First-principles data

WHfMoO₆ [P312, #149] by rMS-RPBEl → V/N 11.6 A^3/atom
AcUZrS₆ [P3̄1c, #163] by r²SCAN+rVV10 → V/N 27.1 A^3/atom
Eu3InO [Pm-3m] by r²SCAN+rVV10 → V/N 24.9 A^3/atom
RbKHg₂Cl₆ [C2/c, #15] by r²SCAN+rVV10 → V/N 30.1 A^3/atom
WNbRe₂Te₈ [Imm2, #44] by r²SCAN+rVV10 → V/N 26.1 A^3/atom
Ga₆P₃AsSb₂ [P3m1, #156] by HSE06 hybrid DFT → V/N 23.5 A^3/atom
Ag₃PO₄ (trisilver phosphate) [I4̄2m, #121] by r2SCAN meta-GGA → V/N 14.3 A^3/atom; vs measured: Ag3PO4 (P-43n): volume 13.68 Å³/atom (diffraction)
Ta₅W [C2/m, #12] by r2SCAN meta-GGA → V/N 17.6 A^3/atom